## W5Ge3 (W5Si3 type, I4/mcm, Z = 4, synthesised at high pressure)
Measured results
conventional cell volume: 473.5 Å³, or 14.80 Å³ per atom

## C5H2O3N2F2 (P21/c, Z = 4, 295 K, diffraction)
Measured results
conventional cell volume: 642.7 Å³, or 11.48 Å³ per atom

## Nb (bcc, Im-3m, 2 atoms per cell)
Measured results
conventional cell volume: 35.81 Å³, or 17.90 Å³ per atom

## H7C2SN3 (P21/c, Z = 4, 298 K, diffraction)
Measured results
conventional cell volume: 497.5 Å³, or 9.57 Å³ per atom